{"formula": "AgMnV2O7", "sg": "C2", "xc": "r2SCAN+U", "average Bader volume of Ag [Å3]": 18.3, "average Bader volume of Mn [Å3]": 8.1, "average Bader volume of V [Å3]": 7.5, "average Bader volume of O [Å3]": 14.6}
{"formula": "Ni2GaZn", "sg": "P63/mmc", "xc": "r2SCAN meta-GGA", "DOS within ~0.2 eV of EF [states/eV per atom]": 0.520}
{"formula": "CrNa2KO4", "sg": "I-42m, no. 121", "case": "(100) face, 14.4 Å thick film", "xc": "HISS", "maximum spin magnetic moment on a single atom [μ_B]": 0.870}
{"formula": "RhCuZnGa", "sg": "Pmmm", "xc": "r2SCAN meta-GGA", "zz component of the Rh electric-field-gradient tensor in its principal axis system [×10²¹ V/m²]": -3.15, "quadrupole asymmetry parameter for rhodium": 0.07, "zz component of the Cu electric-field-gradient tensor in its principal axis system [×10²¹ V/m²]": 4.10, "quadrupole asymmetry parameter for copper": 0.53, "unsigned quadrupole coupling constant (QCC) of Cu [MHz]": 21.8, "highest Cu NQR frequency [MHz]": 11.4}
{"formula": "MoHfTi2C4", "sg": "C2/m, no. 12", "case": "(001) biaxial strain, ε = +1.5%", "xc": "DFT (PBEsol)", "calculated band-gap energy [eV]": 0.00}
{"formula": "GeV2O4F2", "sg": "Pnma", "xc": "r2SCAN+U", "bulk-to-shear modulus ratio": 1.86, "longitudinal speed of sound [km s⁻¹]": 6.74, "transverse speed of sound [km s⁻¹]": 3.77, "vm [km s⁻¹]": 4.20, "θD [K]": 554, "minimum lattice thermal conductivity κ_min [W/m·K]": 1.6}
{"formula": "GaGeSb", "sg": "P-3m1, no. 164", "xc": "r2SCAN + spin-orbit coupling", "remark": "The undoped crystal's own electrons and holes change the coefficient by 10 μV/K or more up to 10²⁰ per cm³ at 300 K, up to 10²⁰ at 600 K and up to 10²⁰ at 900 K, and the second set's often at heavier doping and lower temperature too. Those values hang on the overlap, and on giving electrons and holes the same relaxation time. r2SCAN can close a real gap", "Seebeck coefficient at zero doping and 300 K with 1/τ(E) ∝ DOS(E) [uV/K]": -24, "Seebeck coefficient at zero doping and 600 K with 1/τ(E) ∝ DOS(E) [uV/K]": -43, "Seebeck coefficient at zero doping and 900 K with 1/τ(E) ∝ DOS(E) [uV/K]": -51}
{"formula": "PuSrN2", "sg": "P6_3/mmc, no. 194", "xc": "r2SCAN meta-GGA", "hull distance [meV atom⁻¹]": 8, "cohesive energy (E_coh) [eV/atom]": 4.97, "calculated density [g/cm^3]": 9.07, "spin-orbit-corrected formation energy per atom [eV/atom]": -1.315}
{"formula": "boron carbide (B13C2)", "xc": "r2SCAN meta-GGA", "rigidity modulus [GPa]": 165, "elastic modulus (E) [GPa]": 399, "experiment": "shear modulus = 203 GPa, Young's modulus = 475 GPa"}
{"formula": "Al4Ni5Zr", "sg": "P4/mmm, no. 123", "xc": "r2SCAN meta-GGA", "ε″ (interband, 3 eV)": 10, "ε″ (interband, 5 eV)": 9.0}
{"formula": "AlCuNiIr", "sg": "F-43m, no. 216", "case": "lattice fixed to that of IrPtCuAl", "xc": "N12", "net spin moment [Bohr magnetons per atom]": 0.00}
{"formula": "AuInSe2", "sg": "I-42m", "case": "(105) surface, ending in Se over Au and In", "xc": "r2SCAN+rVV10", "shift of the outer Se atoms toward the vacuum, relative to the slab midplane [Å]": -0.07}
{"formula": "orthorhombic CuGeO3", "xc": "r2SCAN+rVV10", "average self-force constant of Cu [N/m]": 237, "average self-force constant of Ge [N/m]": 559, "average self-force constant of O [N/m]": 274}
{"formula": "GaInSe3", "sg": "P6_1, no. 169", "case": "(21-30) face", "xc": "r2SCAN+rVV10", "surface energy γ [J m-2]": 0.51}
{"formula": "LaPoI", "sg": "Pmmn, no. 59", "xc": "r2SCAN+rVV10", "effective hole mass parallel to a [mₑ]": 0.48, "hole effective mass along [010] [mₑ]": 0.75, "hole mass parallel to the c-axis [mₑ]": 4.5}
{"formula": "Rh2ScSi", "sg": "Cmcm, no. 63", "xc": "r2SCAN meta-GGA", "bulk modulus B [GPa]": 179}
{"formula": "PbLi2O3", "sg": "C2/c, no. 15", "case": "conduction-band electrons", "xc": "HSE06 + spin-orbit coupling", "Seebeck coefficient at 600 K and a carrier concentration of 1e+18 cm⁻³ [uV/K]": -468, "Seebeck coefficient at 600 K and a carrier concentration of 1e+19 cm⁻³ [uV/K]": -274, "Seebeck coefficient at 600 K and a carrier concentration of 1e+20 cm⁻³ [uV/K]": -108}
{"formula": "NiYSrSe3", "sg": "C2/m, no. 12", "xc": "r2SCAN meta-GGA", "Sr 4d partial density of states at the Fermi level per eV per Sr atom": 0.023, "Y 4d partial density of states at the Fermi level per eV per Y atom": 0.10, "Ni 3d partial density of states at the Fermi level per eV per Ni atom": 0.98, "Se 4p partial density of states at the Fermi level per eV per Se atom": 0.073}
{"formula": "ZnSnSbAs", "sg": "I-42d, no. 122", "case": "random substitutional alloy", "xc": "HSE06 hybrid DFT", "energy gap to the conduction band edge at the zone-boundary point k = (0.5, 0.5, 0) [eV]": 0.92}
{"formula": "MgZn2As2O8", "sg": "P2_1/c, no. 14", "case": "conduction-band electrons", "xc": "HSE06 + spin-orbit coupling", "Seebeck coefficient at 300 K and a carrier concentration of 1e+18 cm⁻³ [uV/K]": -373, "Seebeck coefficient at 300 K and a carrier concentration of 1e+19 cm⁻³ [uV/K]": -186, "Seebeck coefficient at 300 K and a carrier concentration of 1e+20 cm⁻³ [uV/K]": -55}
{"formula": "Sc4Sr2BaO9", "sg": "R-3m, no. 166", "xc": "WC", "remark": "doubtful: it includes the strain energy of another functional's geometry", "ΔEf [eV/atom]": -3.55}
{"formula": "AlAgY", "sg": "C2/m, no. 12", "xc": "r2SCAN meta-GGA", "R(450 nm) [%]": 43, "R(550 nm) [%]": 51, "R(633 nm) [%]": 55, "R(650 nm) [%]": 56}
{"formula": "Na2MoBr6", "sg": "R-3", "xc": "DFT-LDA", "DOS within ~0.2 eV of EF [states/eV per atom]": 0.618, "spin polarization P close to the Fermi level [%]": 100, "maximum spin magnetic moment on a single atom [μ_B]": 1.611}
{"formula": "tetragonal YSi2", "case": "at a temperature of 300 K", "xc": "r2SCAN meta-GGA", "frequency below which phonons contribute 50% of κL [cm^-1]": 73, "frequency below which phonons contribute 90% of κL [cm^-1]": 221}
{"formula": "InCsCl3", "sg": "I4/m, no. 87", "case": "geometry from r2SCAN plus rVV10 nonlocal correlation", "xc": "CAM-B3LYP", "calculated direct band gap [eV]": 5.33, "experiment": "optical gap = 2.9 eV (charge-ordered distorted double perovskite, 300 K, optical absorbance in diamond anvil cell)"}
{"formula": "AlCoB4", "sg": "Pbam, no. 55", "xc": "r2SCAN meta-GGA", "atomic volume [A^3/atom]": 8.2}
{"formula": "ZnAu7Ag4", "sg": "P-1, no. 2", "xc": "r2SCAN meta-GGA", "ΔEf [eV/atom]": -0.04}
{"formula": "SnFe3Se2", "sg": "P6_3/mmc, no. 194", "xc": "PBEsol+DMFT", "highest long-lived on-site d-electron moment in the paramagnetic (PM) phase [μ_B]": 2.561, "largest instantaneous d-shell moment m_inst [μ_B]": 2.771}
{"formula": "NpLa2CaN4", "sg": "Fmm2, no. 42", "xc": "r2SCAN shifted to the HSE06 gap", "static refractive index n(0)": 2.92, "ion-clamped dielectric constant": 8.55, "n at 589 nm": 2.75, "optical birefringence (λ → ∞)": 0.074, "Δn at 589 nm": 0.298, "direct optical absorption onset E_onset at 1 μm⁻¹ [eV]": 1.34}
{"formula": "Pt2SnSb2Te", "sg": "P21", "case": "temperature: 300", "xc": "Boltzmann equation in r2SCAN+rVV10", "remark": "without scattering by electrons", "average lattice thermal conductivity at 300 K (r2SCAN+rVV10) [W/m·K]": 12.4, "worst-direction phonon thermal conductivity kph at 300 K (Boltzmann transport, r2SCAN) [W/m·K]": 12.12, "ratio of κL in the most conductive direction to that in the least conductive at 300 K (Boltzmann transport, r²SCAN)": 1.05}
{"formula": "Mn2IrAl", "sg": "F-43m", "xc": "r2SCAN meta-GGA", "remark": "elastically unstable", "elastic stiffness C11 [GPa]": 145, "elastic stiffness C12 [GPa]": 148, "elastic stiffness C44 [GPa]": 134}
{"formula": "Al2Li2SSe3", "sg": "C2, no. 5", "xc": "DFT (PBEsol)", "wavenumber of the lowest-lying optical phonon at the Brillouin zone centre (negative if imaginary) [cm^-1]": 78.58, "mean high-frequency relative permittivity": 4.949, "zero-frequency electronic refractive index (directional average)": 2.225}